DFT results

- RbLiSnCl6 [P312], +0.8% biaxial strain in the (0001) plane: HSE calculated direct gap E_g,dir 4.505 eV, strain energy 0.327 meV atom⁻¹, average in-plane stress (σ_xx + σ_yy)/2 (tensile > 0) 0.212 GPa
- epsilon-indium monoselenide [P-6m2]: HSE06+D3 calculated direct gap E_g,dir 1.219 eV [lab value: band gap 1.31 eV (4 K, near-band-edge photoluminescence peak)]
- cubic aluminum arsenide, +3% [110] uniaxial strain: HSE calculated direct gap E_g,dir 2.629 eV [lab value: unstrained AlAs (F-43m): smallest direct gap 3.02 eV (at room temperature)]
- β-magnesium silicide, +2% isotropic strain within the (110) plane: HSE calculated direct gap E_g,dir 2.255 eV [lab value: unstrained Mg2Si (Fm-3m): smallest direct gap 2.17 eV (roughly, at 77 K, by reflectivity)]